First-principles data

Q: What does G0W0 from r2SCAN give for triclinic ordered Hf0.25Zr0.75O2 in P1, no. 1?
A: The calculated G0W0 direct quasiparticle gap is 6.11 eV.

Q: What does PBEsol, with the gap widened to HSE06's give for GeS2 in P42/nmc?
A: The optical dielectric constant ε∞ with the gap opened to match HSE06 is 5.4 and the ε_static (Eg widened to the HSE06 value) is 8.5.

Task: estimate the r2SCAN with HSE06 band edges result for As_P in monoclinic ordered ZnSnAs0.5P1.5 in C2, no. 5 (4c site at fractional coordinates (0.25, 0.26, 0.77), growth optimized for forming this defect).
Answer: formation energy in the 0 charge state with the Fermi level at the valence band maximum 0.03 eV

Task: estimate the PET-OMat-S (machine-learned potential) result for Au2AgPd2Zn2 in C2/m.
Answer: average volume per atom 16.1 Å^3/atom

Q: What does r2SCAN give for monoclinic WNbV10 in C2/m, no. 12 (Immm ordered phase)?
A: The cell length a is 8.570 Å, the cell length b is 6.066 Å, the c is 6.758 Å, the mass per unit volume is 7.834 g/cc and the ⟨dNN⟩ is 2.549 Å.

Q: What does MACE-MPA-0 (machine-learned potential) give for tetragonal NiPtIrTa in I-4m2, no. 119 (remark: without LO-TO splitting)?
A: The maximum zone-center phonon frequency (no LO-TO splitting) is 199 cm⁻¹.

Task: estimate the HSE06 result for nickel(II) orthosilicate spinel (ε_biax = +1.5% in the (111) plane).
Answer: maximum local spin moment 1.745 μ_B, strain energy per atom 5.051 meV atom⁻¹ and average of the two in-plane principal stresses (tension taken as positive) 5.714 GPa
When unstrained Ni2SiO4 (Pnma) is measured, the ordered moment is 2.08 μB (for Ni, 2 K, neutron powder diffraction).

Task: estimate the r2SCAN result for monoclinic Co2MgSr3O6 in C2, no. 5 (remark: not the ground state).
Answer: magnetic moment 0.50 μ_B/atom

Q: What does HSE03 give for tetragonal CrLiKO4 in I-4, no. 82 (ε_biax = -1% in the (001) plane)?
A: The calculated minimum direct band gap is 4.369 eV and the mh* (harmonic average over directions) is 5.332 mₑ.

Q: What does r2SCAN+rVV10 give for HgAl2Br8 in C2/m?
A: The formation energy relative to the convex hull is 12 meV atom⁻¹, the cohesive energy per atom is 2.87 eV/atom, the mass per unit volume is 4.25 g/cc and the ΔHf (incl. SOC) is -1.036 eV/atom.

Q: What does r2SCAN give for monoclinic Pu2PaLi3S6 in C2/m, no. 12?
A: The calculated band gap with SOC is 0.00 eV.

Task: estimate the r2SCAN result for tetragonal InZn8Cu4 in I4/mmm, no. 139.
Answer: N_3d(EF) of Cu in states/(eV·Cu atom) 0.070, N_3d(EF) of Zn in states/(eV·Zn atom) 0.007, N_5s(EF) of In in states/(eV·In atom) 0.23 and N_5p(EF) of In in states/(eV·In atom) 0.18

Task: estimate the r2SCAN result for orthorhombic UCuRbS3(010) in Cmcm, no. 63 (Rb-terminated, with 2 S beneath).
Answer: E_surf 0.42 J/m^2

Task: estimate the r2SCAN result for a random solid solution of Cu2Cd0.917Zn0.083GeSe4 in I-42m, no. 121.
Answer: average volume per atom 23.0 Å^3/atom

Task: estimate the r2SCAN + SOC result for free holes in epsilon-indium(II) selenide (remark: The undoped crystal's own electrons and holes change the coefficient by 10 μV/K or more up to 10¹⁸ per cm³ at 900 K, and the second set's often at heavier doping and lower temperature too. Those values hang on the gap, and on giving electrons and holes the same relaxation time. r2SCAN usually makes a gap too narrow. HSE06 gives these bands a gap of 1.13 eV).
Answer: S (300 K, doping 1e+18 cm⁻³) 418 μV K⁻¹, S (300 K, doping 1e+19 cm⁻³) 228 μV K⁻¹ and S (300 K, doping 1e+20 cm⁻³) 79 μV K⁻¹

Task: estimate the r2SCAN+U result for monoclinic Mo3Cu2YbO12 in P2_1/m, no. 11.
Answer: ρ × λ (worst axis) 565 ×10⁻¹⁶ Ω m² and spin polarisation of the current -100 %